First-principles data

r²SCAN gives WSiC2 [Pmc21] a volume per atom of 11.1 Å3/atom.
r2SCAN+rVV10 with HSE06 band edges predicts that the F_Te defect in KAgHfTe₂Se [P2₁/m, #11] (Wyck. 2e, frac. coords 0.78 0.25 0.06, defect's lowest-energy growth limit) has a midgap formation energy of 1.54 eV.
r²SCAN gives Ta₂Co₃P [P6₃/mmc, #194] a shortest Co–P bond length of 2.31 Å and a shortest Ta–Co bond length of 2.68 Å.
r2SCAN+U predicts that CaFe₂(P₂O₇)₂ [P1̄, #2] (remark: without LO-TO splitting) has a highest-frequency Γ mode without LO–TO splitting of 1255 1/cm.
HSE gives Si₂Se [Cmcm, #63] a computed smallest direct gap of 0.50 eV.
r²SCAN gives In₂HfF₆ [P3̄m1, #164] a volume per atom of 21.1 Å3/atom.
HSE gives Ag₃TeS₃Cl [R3m, #160] a computed smallest direct gap of 2.45 eV, a computed fundamental gap including spin–orbit effects of 2.18 eV and a computed smallest same-k valence-to-conduction gap with SOC of 2.37 eV.
r²SCAN predicts that Ca3Pt2Zn2P4 [P-3m1] (remark: metallic, and in good metals electrons carry most of the heat) has a B/G of 2.05, a P-wave velocity V_P of 5.02 km s⁻¹, a v_t of 2.73 km s⁻¹, a Debye velocity of 3.04 km s⁻¹, a Debye characteristic temperature of 336 K and a minimum phonon thermal conductivity of 0.80 W/mK.
r2SCAN+rVV10 gives Y₄SbAsSe₂ [P2/m, #10] an elastic constant C44 of 67.1 GPa, an elastic constant C55 of 65.8 GPa, an elastic constant C66 of 51.2 GPa, an elastic constant C15 of -24.1 GPa, an elastic constant C25 of 22.9 GPa and an elastic constant C35 of 0.8 GPa.
r²SCAN predicts that Ti₄GaC₂As [P6̄m2, #187] has a shear modulus of 92.5 GPa, a tensile modulus of 232 GPa, a lateral contraction ratio ν of 0.26, a density ρ of 5.55 g cm⁻³, a bulk modulus (K) of 159 GPa and a universal anisotropy of 0.35.
optPBE-vdW gives Ir₃CuAl₄ [P4/mmm, #123] a lowest optical phonon frequency at Γ (imaginary shown as negative) of 68.32 1/cm.
r2SCAN+rVV10 gives anti-Th3P4-type Pr₄As₃ a formation energy of -1.49 eV/atom.
HISS predicts that Ba₂CaB₂Se₆ [C2/m, #12] has a computed electronic band gap of 2.92 eV.
r²SCAN predicts that Pd3Pt2Au [P4/mmm] has a logarithmic volume derivative of the magnetic moment of 5.97 and a bulk modulus (K) of 201 GPa.
HSE predicts that RuXeF₇ [P2₁/c, #14] has a computed electronic band gap of 3.59 eV.
Experimentally, MgSiO3 (R-3) has a density of 3.8 g/cm³ (ilmenite, 298 K). r²SCAN gives akimotoite (MgSiO₃) a hull distance of 109 meV per atom, a cohesive energy (E_coh) of 5.94 eV/atom and a density ρ of 3.80 g cm⁻³.
DFT-LDA gives LiAg4Zn4 [I4/mmm] an electronic density of states near the Fermi level (within about 0.2 eV) of 0.260 states/eV per atom.
r2SCAN+rVV10 predicts that KLuTe₂ [R3̄m, #166] has a computed smallest direct gap of 2.66 eV and a computed fundamental gap including spin–orbit effects of 1.30 eV.
rVV10 predicts that HfSe2Br2 [C2/m] has a G_VRH of 14.48 GPa, a Young's modulus (Voigt–Reuss–Hill average) of 36.76 GPa, a highest zone-center phonon frequency of the computed cell of 288.7 1/cm and a Poisson's ratio from the Hill-averaged bulk and shear moduli of 0.269.
In experiments on RbCr(SO4)2 (P-3), the saturation moment per atom is 0.25 μB (powder, 1.8 K, magnetisation against field). r2SCAN+U gives RbCr(SO₄)₂ [P3̄, #147] a magnetization M of 0.25 μ_B/atom.
r²SCAN predicts that Ca₂Zr₃O₈ [C2/m, #12] has a density ρ of 4.30 g cm⁻³, a signed distance to the hull of all other phases (positive above) of 59 meV per atom and a cohesive energy (E_coh) of 6.94 eV/atom.
r²SCAN gives La₃Cu₄Ga₄ [Immm, #71] an unscreened free-carrier plasma energy ħω_p of 3.73 eV, a lowest principal unscreened plasma frequency of 2.85 eV, a lowest plasmon excitation energy of 12.85 eV, a −Re(ε)/Im(ε) at a wavelength of 633 nm of 0.40, an opaque-surface solar absorptance α_sol of 40 % and a luminous transmittance of a 10 nm thick film of 39 %.
r²SCAN gives NbMn2Rh3 [Cmmm] a formation energy of -0.51 eV/atom.
r²SCAN predicts that Hf₂ZrFe₄Si₄ [Immm, #71] has a shortest Fe–Si bond length of 2.35 Å, a shortest Hf–Si bond length of 2.74 Å and a shortest Zr–Si bond length of 2.78 Å.
r²SCAN predicts that Ag3Bi3NpS8 [R-3m] has a magnetization M of 0.20 μ_B/atom.
AM05+U predicts that ordered Sn₂ZnS₁.₅Se₁.₅ [P3m1, #156] has a computed lowest direct band-gap energy E_dir of 0.675 eV.
r2SCAN+rVV10 predicts that CoSn₃Te [P2₁, #4] has a magnetization M of 0.02 μ_B/atom.
r2SCAN+rVV10 gives a (110) slab of CaB₁₂ [Fm3̄m, #225] a specific surface energy of 2.45 J/m^2.
r2SCAN shifted to the HSE06 gap predicts that Ba₂NF [P3̄m1, #164] has a computed absorption threshold measured from the band-gap energy of 0.16 eV, a lowest photon energy with direct absorption coefficient α_dir ≥ 10 μm⁻¹ of 3.14 eV, a direct optical absorption coefficient α at λ = 589 nm of 0.00 per μm and a limiting efficiency of a 0.5-micrometre-thick solar cell based on the direct absorption spectrum of 8.8 %.
r2SCAN with HSE06's shift predicts that amorphous Si63Zn25Al12 oxide (remark: a learned potential made the glass) has a computed optical band gap (Tauc) of 4.73 eV and an optical constant n at 633 nm of 1.568.
r2SCAN+rVV10 gives La2PdS3 [C2/c] an average vibrational frequency of the lanthanum atoms of 109 1/cm, an average vibrational frequency of the palladium atoms of 90 1/cm and an average vibrational frequency of the sulfur atoms of 232 1/cm.
r2SCAN+U gives Mg₃NiO₄ [Pm3̄m, #221] (temp. 300 K) a third-order force as a percentage of the second-order force for classical thermal displacements of 15, a four-phonon share of heat-carrying phonon scattering in per cent of 6 and a coherence contribution to lattice thermal conductivity in percent of 2.